cubic ZnS, -2% biaxial strain in the (001) plane | PBEsol | volume: 19 Å³/atom [experimental value: unstrained ZnS (F-43m): volume = 19.84 Å³/atom (diffraction)]
BiSmBa<sub>2</sub>O<sub>6</sub> [C2/m, No. 12] | PBE | volume: 17 Å³/atom
beta-Mg<sub>2</sub>Si, +2.4% uniaxial strain along [111] | PBE | volume: 22 Å³/atom [experimental value: unstrained Mg2Si (Fm-3m): volume = 21.34 Å³/atom (diffraction)]
AgSr<sub>2</sub>Si<sub>3</sub> [Fmmm, No. 69] | r²SCAN | volume: 24 Å³/atom
U2OsC3 [Immm] | r²SCAN | volume: 14 Å³/atom
GaPtLi<sub>2</sub> [F-43m, No. 216] | PBEsol | volume: 13 Å³/atom [experimental value: volume = 13.97 Å³/atom (diffraction)]
CrBaF<sub>4</sub> [Fddd, No. 70] | r2SCAN+U | volume: 17 Å³/atom
AlMgLiH<sub>6</sub> [P321, No. 150] | r²SCAN | volume: 9 Å³/atom
MoTiC [I-4m2, No. 119] | PW91 | volume: 13 Å³/atom
cubic Laves phase Al<sub>2</sub>Ca | PET-OMAD-S (machine-learned potential) | volume: 21 Å³/atom [experimental value: volume = 21.49 Å³/atom (diffraction)]
hexagonal close-packed Ti, at 3 GPa | AM05 | volume: 16 Å³/atom [experimental value: Ti (P63/mmc) at ambient pressure: volume = 17.64 Å³/atom (diffraction)]
Be<sub>2</sub>Mn [Fd-3m, No. 227] | PBE | volume: 9 Å³/atom